Ba3Sc2P4 in I4_1/acd
functional: r²SCAN
density: 3.74 g/cm³
energy above competing phases: 94 meV/atom
cohesive energy: 4.44 eV/atom

LaPtCu4 in F-43m
functional: r²SCAN
colour CIELAB (L*): 74
colour CIELAB (a*): 2
colour CIELAB (b*): -8
colour CIELAB (C*): 9

non-crystalline TeO2, W_Te, averaged over sites
functional: HSE
remark: this method failed its lab check; a learned potential made the glass; the carrier often lies away from the defect
transition level above valence band (+1/0): 2.08 eV
transition level below conduction band (+1/0): 1.84 eV
transition level above valence band (0/-1): 2.69 eV
transition level below conduction band (0/-1): 1.23 eV
transition level above valence band (+2/0): 2.43 eV
transition level below conduction band (+2/0): 1.49 eV

Ti3C2N in Immm
functional: r²SCAN
mean interband ε2 from 800 to 2500 nm: 9.1

Cd5ZnS2Se4 in Cm, Se_S^{×} (site 2 of 2), 36-atom supercell, referenced to the pure elements
functional: r2SCAN+D3(BJ)-ATM
formation energy: 0.25 eV

Ti4ZnC2S in P-6m2
functional: GGA-PBEsol
volume: 12.8 Å³ per atom

double perovskite Cs2NaFeCl6 in Fm-3m
functional: optB86b-vdW
spin moment of Fe: 3.84 μB
measured: ordered moment = 3.4 μB (for Fe, 1.5 K, neutron powder diffraction)

non-crystalline AsTeSe (atomic ratio As:Te:Se = 24:37:39)
functional: r2SCAN with HSE06's shift
remark: a learned potential made the glass
refractive index at 1550 nm: 3.510

tetragonal CdSnAs2(110) covered by cubic InAs(110)
functional: r2SCAN+rVV10
work of separation: 1.35 J/m²
shortest distance across: 2.60 Å
interface dipole: -0.05 eV

Cu2Sn3 in R-3c
functional: r²SCAN
plasma frequency: 5.95 eV
rms Fermi velocity: 8.67 ×10⁵ m/s
resistivity times mean free path: 12.9 ×10⁻¹⁶ Ω m²
lowest plasma frequency: 5.87 eV
highest plasma frequency: 5.99 eV
resistivity times mean free path along best axis: 12.6 ×10⁻¹⁶ Ω m²

HfSnO3 in R-3
functional: r2SCAN + spin-orbit coupling
valence spin splitting: 0.00 meV
valence spin splitting coefficient α: 0.00 eV Å
conduction spin splitting: 0.00 meV
conduction spin splitting coefficient α: 0.00 eV Å

AgCrZrS4 in P2/m, absolute temperature 300 K
functional: r²SCAN
median free path (heat carriers): 3.0 nm
median speed (heat carriers): 2.4 km/s
median lifetime (heat carriers): 1.3 ps

BaGa2As2 in P2_1/c, N_As, at (0.29, 0.11, 0.97) on a 4e lattice site
functional: HSE
transition level above valence band (0/-2): 1.50 eV
transition level below conduction band (0/-2): 0.23 eV

Mg2In in P-62m, (11-21) surface plane
functional: r²SCAN
surface energy: 0.62 J/m²

MnV3S8 in P6_3mc
functional: r²SCAN
field gradient Vzz (Mn): -0.60 ×10²¹ V/m²
field gradient's asymmetry (Mn): 0.00
quadrupole coupling size (Mn): 4.76 MHz
highest NQR line (Mn): 1.43 MHz
field gradient Vzz (V): -3.06 ×10²¹ V/m²
field gradient's asymmetry (V): 0.27

Tl3Cu3Ta2S8 in C2
functional: r2SCAN+rVV10
elastic constant (C44): 6.0 GPa
elastic constant (C55): 12.1 GPa
elastic constant (C66): 13.9 GPa
elastic constant (C15): -0.7 GPa
elastic constant (C25): -1.7 GPa
elastic constant (C35): 2.6 GPa

K3PO4 in Pnma
functional: r²SCAN
density: 2.63 g/cm³
energy above competing phases: -186 meV/atom
cohesive energy: 4.56 eV/atom
measured: density = 2.564 g/cm³ (orthorhombic, 290 K, listed as specific gravity)

scheelite-type BaMoO4, H_i, growth conditions giving the lowest defect formation energy
functional: r2SCAN with HSE06 band edges
remark: further charges may be stable
formation energy with Fermi level at valence band top (charge +1): -2.02 eV
formation energy with Fermi level at valence band top (charge 0): 2.35 eV
formation energy with Fermi level at valence band top (charge -1): 6.62 eV

CuZn(110) coating on YF3(010) (β-YF3 type)
functional: r2SCAN+rVV10 with HSE06 band edges
electron barrier: 3.89 eV

LaCe2PbSn6 in Cmmm
functional: r²SCAN
field gradient Vzz (La): 2.39 ×10²¹ V/m²
field gradient's asymmetry (La): 0.84
quadrupole coupling size (La): 11.9 MHz
highest NQR line (La): 2.35 MHz
field gradient Vzz (Pb): 44.5 ×10²¹ V/m²
field gradient's asymmetry (Pb): 0.01

Mg2Pt9Pd in P4/mmm
functional: GGA-PBEsol
lowest optical phonon at the zone centre (negative if imaginary): 59.03 cm⁻¹

Hf3PtAl3Ge2 in P-62m
functional: r²SCAN
field gradient Vzz (Hf): -7.67 ×10²¹ V/m²
quadrupole coupling size (Hf): 625 MHz
highest NQR line (Hf): 129 MHz
field gradient Vzz (Al): -1.71 ×10²¹ V/m²
field gradient's asymmetry (Al): 0.02

ordered LaPt2Sn0.5Ge1.5 in P-4m2
functional: r²SCAN
permittivity at 633 nm (ε1): -2.2
permittivity at 633 nm (ε2): 14

K2NaUF6 in Fm-3m
functional: GGA-PBEsol
formation energy: -2.87 eV per atom